Q: What does r²SCAN+rVV10 give for Nb3N2 (R-3c)?
A: The phonon mean free path at 50% cumulative lattice thermal conductivity at 300 K (BTE, r2SCAN) is 112.8 nm and the τ_4ph⁻¹/τ_tot⁻¹ for heat-carrying modes (r2SCAN-BTE, T = 300 K) is 10.7 %.

Q: What does r²SCAN+U give for Fe(SeO4)F (C2/c)?
A: The modulus of elasticity in shear is 41.0 GPa, the elastic modulus (E) is 99.8 GPa, the Poisson ratio (ν) is 0.22, the theoretical density is 4.01 g/cm^3, the bulk modulus is 47.3 GPa and the universal anisotropy is 1.8.

Task: estimate the r²SCAN result for ScTiIr (Pnma).
Answer: ε″ (interband, 0.5 eV) 55, ε″ (interband, 0.75 eV) 28, ε″ (interband, 1 eV) 23, ε″ (interband, 1.25 eV) 22, ε″ (interband, 1.5 eV) 21 and ε″ (interband, 2 eV) 17

Task: estimate the HSE result for Cu9Ta16O48 (Fmmm).
Answer: theoretical bandgap E_g for a single spin orientation 2.14 eV

Experimentally, RbF (rock salt, Fm-3m) has a density of 3.843 g/cm³ (300 K, X-ray density).
Task: estimate the r²SCAN+rVV10 result for RbF (rubidium fluoride) (Cmcm).
Answer: theoretical density 4.302 g/cm^3, mean nearest-neighbour (NN) spacing 2.750 Å, a 3.512 Å, lattice parameter b 10.44 Å, c-axis length 4.401 Å and mean bond length at the Rb site for 5-fold coordination 2.803 Å

Task: estimate the r²SCAN result for La8AuGe5 (I-4).
Answer: second-order elastic constant C11 88.7 GPa, second-order elastic constant C12 41.0 GPa, second-order elastic constant C13 31.3 GPa, second-order elastic constant C33 86.4 GPa, second-order elastic constant C44 20.8 GPa and second-order elastic constant C66 15.4 GPa

Task: estimate the r²SCAN result for La6Mg5Sb (Cmmm).
Answer: formation energy per atom -0.32 eV atom⁻¹

Q: What does r²SCAN give for Zr4CN3 (Pm-3m)?
A: The density of states at the Fermi energy is 0.29 per eV per atom.

Q: What does r²SCAN+rVV10 shifted to the HSE06 gap give for Ra3SrSe4 (Cmmm)?
A: The refractive index in the long-wavelength limit is 2.17, the high-frequency relative permittivity is 4.72, the refractive index at a wavelength of 589 nm is 2.29, the Δn (long-wavelength limit) is 0.003, the double refraction for 589 nm light is 0.005 and the ν_d is 12.

Task: estimate the r²SCAN+rVV10 result for the hexagonal Ru(0001)/hexagonal WC(10-10) interface, fit 3.
Answer: W_sep 5.54 J/m2, shortest film–substrate distance 1.99 Å and contact potential difference -0.526 eV

Q: What does GGA-PBEsol give for ZrWCrC (P-6m2)?
A: The electronic DOS in a window of about ±0.2 eV centered on the Fermi energy is 0.997 states/eV per atom.

Task: estimate the r²SCAN+rVV10 result for C8H7N3O2 (P-1).
Answer: NN C–H separation 1.08 Å, NN C–O separation 1.21 Å, NN C–N separation 1.29 Å and NN C–C separation 1.39 Å

Task: estimate the r²SCAN result for Mo2N (dimolybdenum nitride) (R-3m).
Answer: electronic DOS in a window of about ±0.2 eV centered on the Fermi energy 0.536 states/eV per atom and Fermi velocity averaged over the Fermi surface 4.066 10⁵ m/s

When TbB4 (P4/mbm) is measured, the bulk modulus is 176.1 GPa (powder, 295 K, diamond-cell XRD to 10 GPa).
Task: estimate the r²SCAN result for TbB4 (terbium tetraboride) (P4/mbm).
Answer: bulk modulus B_0 186 GPa

Q: What does r²SCAN give for Sr6Os2ON6 (R-3)?
A: The product of resistivity and electron mean free path along the least favourable axis is 761 ×10⁻¹⁶ Ω m².

Q: What does r²SCAN+U give for PbMn2SnO8 (Cmmm) (calculated at 300 K)?
A: The κ_L along a in a single 100 nm grain is 12 W m-1 K-1, the b-axis κ_ph within one 100 nm crystallite is 7.2 W m-1 K-1 and the lattice thermal conductivity κ_L of an individual 100 nm crystallite along the c axis is 17 W m-1 K-1.

Task: estimate the r²SCAN+rVV10 result for Sr2AcPaP4 (P2/m).
Answer: NN Pa–P separation 2.76 Å, NN Ac–P separation 3.04 Å and NN Sr–P separation 3.04 Å

Q: What does the study of a defect (r²SCAN, against HSE06's band edges) give for H_i in Al2SiTe (I-42d)?
A: The mid-gap defect formation energy in the most favourable chemical-potential limit is 1.41 eV.

Task: estimate the r²SCAN+U result for Y3VO6 (R-3).
Answer: frequency of the highest phonon mode 653 cm^-1, frequency of the highest longitudinal optical (LO) mode at the Γ point 637 cm^-1, mean vibrational frequency 329 cm^-1, Debye temperature θ_D from the average phonon frequency 631 K, largest phonon DOS gap 12 cm^-1 and ZPE 61.2 meV atom⁻¹

Task: estimate the BLYP result for CuCd(SeO3)2 (P21/c) (remark: it relaxed far from the starting structure; in its own antiferromagnetic order).
Answer: net magnetization 0.00 μ_B/atom

Q: What does r²SCAN give for Ba2NiRhZn6 (R-3m)?
A: The avg. Bader charge (Ba) is 1.22 e, the avg. Bader charge (Ni) is -0.68 e, the avg. Bader charge (Rh) is -1.07 e and the avg. Bader charge (Zn) is -0.12 e.

Task: estimate the HSE result for Ba2PdCrO6 (P-3m1).
Answer: theoretical VBM–CBM gap 2.12 eV

Q: What does PBEsol+DMFT give for the (1 1 0) face of Tl2RuCl2Br4 (C2/m) (17.0 Å thick film)?
A: The largest paramagnetic-state d-shell local moment at long times is 1.721 Bohr magnetons and the instantaneous d-shell moment (maximum over sites) is 2.121 Bohr magnetons.

Q: What does HSE give for the (0 0 1) face of layered perovskite BaLa2In2O7 (top layer Ba2O2, then O, from the bulk band edges)?
A: The surface IP is 4.40 eV.